Simulation summary

InAg<sub>2</sub>BS<sub>4</sub> (I-4) | DFT-PBEsol (remark: without LO-TO splitting) | highest optical phonon frequency at Γ: 606 cm-1
L12 SnNi<sub>3</sub> (Pm-3m), +0.8% uniaxial deformation along [001] | DFT-PBEsol (remark: without LO-TO splitting) | highest optical phonon frequency at Γ: 262 cm-1
LiCo5S8 (F-43m) | DFT-r2SCAN (remark: without LO-TO splitting) | highest optical phonon frequency at Γ: 460 cm-1
disilicon dinitride oxide (Si<sub>2</sub>N<sub>2</sub>O) (Cmc2<sub>1</sub>), (010) in-plane biaxial strain of -1.5% | DFT-PBEsol (remark: without LO-TO splitting) | highest optical phonon frequency at Γ: 1072 cm-1
NiCaAsN (P4/nmm) | PET-OMat-S (machine-learned potential) (remark: without LO-TO splitting) | highest optical phonon frequency at Γ: 769 cm-1
Ga<sub>5</sub>N<sub>4</sub>Sb (Imm2) | PET-MAD-S 1.6 (machine-learned potential) (remark: without LO-TO splitting) | highest optical phonon frequency at Γ: 657 cm-1
HgNa<sub>2</sub>SiS<sub>3</sub>Te (Cm), keeping the Ag<sub>2</sub>HgSiS<sub>3</sub>Te lattice | MACE-MPA-0 (machine-learned potential) (remark: without LO-TO splitting) | highest optical phonon frequency at Γ: 516 cm-1
Fe3Cu (I4/mmm) | DFT-PBEsol (remark: without LO-TO splitting) | highest optical phonon frequency at Γ: 314 cm-1
BSH (P2<sub>1</sub>/m), keeping the BSF lattice | HSE06+D3 (remark: without LO-TO splitting) | highest optical phonon frequency at Γ: 2644 cm-1
AlCuAg<sub>2</sub>O<sub>4</sub> (P2/m) | DFT-r2SCAN (remark: without LO-TO splitting) | highest optical phonon frequency at Γ: 664 cm-1
FeLiF<sub>6</sub> (R-3), applied [0001]–[11-20] shear of +1.8% | PET-OMat-S (machine-learned potential) (remark: without LO-TO splitting) | highest optical phonon frequency at Γ: 612 cm-1
Ni<sub>3</sub>CoFe (R3m) | PET-OMat-S (machine-learned potential) (remark: without LO-TO splitting) | highest optical phonon frequency at Γ: 290 cm-1
WMoSe4 (Cm), at 2 GPa | HSE06+D3 (remark: without LO-TO splitting) | highest optical phonon frequency at Γ: 361 cm-1
rubidium tellurite (Rb<sub>2</sub>TeO<sub>3</sub>) (C2/m) | DFT-r2SCAN (remark: has imaginary modes; without LO-TO splitting) | highest optical phonon frequency at Γ: 776 cm-1
Li<sub>2</sub>SiWO<sub>6</sub> (R3) | PET-OMat-S (machine-learned potential) (remark: without LO-TO splitting) | highest optical phonon frequency at Γ: 791 cm-1
AlInZnTe<sub>3</sub>Se (P1) | r²SCAN+rVV10 (remark: without LO-TO splitting) | highest optical phonon frequency at Γ: 337 cm-1
cubic BAs (F-43m) | AM05 (remark: without LO-TO splitting) | highest optical phonon frequency at Γ: 694 cm-1 [experiment: highest zone-centre phonon 698 cm⁻¹ (zinc blende, single crystal, 294 K, Raman spectroscopy)]
alpha-niobium dioxide, applied [001]–[110] shear of +2.4% | DFT-HSE06 (remark: without LO-TO splitting) | highest optical phonon frequency at Γ: 835 cm-1
Pd2CuSn4 (R-3m), +0.8% biaxial strain in the (10-10) plane | DFT-r2SCAN (remark: without LO-TO splitting) | highest optical phonon frequency at Γ: 206 cm-1
Al<sub>2</sub>CaSi<sub>2</sub> (P-3m1) | DFT-r2SCAN (remark: without LO-TO splitting) | highest optical phonon frequency at Γ: 384 cm-1
ZrO2 (P42/nmc), -2% biaxial strain in the (100) plane | DFT-r2SCAN (remark: without LO-TO splitting) | highest optical phonon frequency at Γ: 678 cm-1 [experiment: unstrained ZrO2 (tetragonal, P42/nmc): highest zone-centre phonon 648 cm⁻¹ (powder, Raman spectroscopy)]
YAuOS (R-3m) | DFT-PBEsol (remark: without LO-TO splitting) | highest optical phonon frequency at Γ: 453 cm-1
Fe<sub>2</sub>MnTi (P4/mmm) | DFT-PBEsol (remark: without LO-TO splitting) | highest optical phonon frequency at Γ: 314 cm-1
Ga<sub>2</sub>In<sub>3</sub>PSb<sub>4</sub> (Imm2) | PET-OMAD-S (machine-learned potential) (remark: without LO-TO splitting) | highest optical phonon frequency at Γ: 284 cm-1
La3PbB (Pm-3m) | PET-OMat-S (machine-learned potential) (remark: without LO-TO splitting) | highest optical phonon frequency at Γ: 222 cm-1
Hg4Te3S (P-4m2) | r²SCAN+rVV10 (remark: has imaginary modes; without LO-TO splitting) | highest optical phonon frequency at Γ: 214 cm-1
Si<sub>2</sub>CN<sub>4</sub> (Aea2), -2.4% uniaxial deformation along [100] | DFT-HSE06 (remark: without LO-TO splitting) | highest optical phonon frequency at Γ: 2356 cm-1
SrMgAg5 (I-4m2), +0.75% uniaxial strain along [001] | DFT-PBEsol (remark: without LO-TO splitting) | highest optical phonon frequency at Γ: 263 cm-1
MgSnO3 (P21/m), -2.4% uniaxial strain along [010], other dimensions held | rigid-ion Morse (force field) (remark: without LO-TO splitting) | highest optical phonon frequency at Γ: 797 cm-1
Pt<sub>3</sub>Fe<sub>8</sub>Pd (P2/m) | PET-OMat-S (machine-learned potential) (remark: without LO-TO splitting) | highest optical phonon frequency at Γ: 252 cm-1
yttrium fluoroselenide (YSeF) (Cmcm) | DFT-r2SCAN (remark: without LO-TO splitting) | highest optical phonon frequency at Γ: 466 cm-1
InGa3P3Sb (Pm), +4.5% shear strain between [010] and [100] | BEEF-vdW (remark: without LO-TO splitting) | highest optical phonon frequency at Γ: 326 cm-1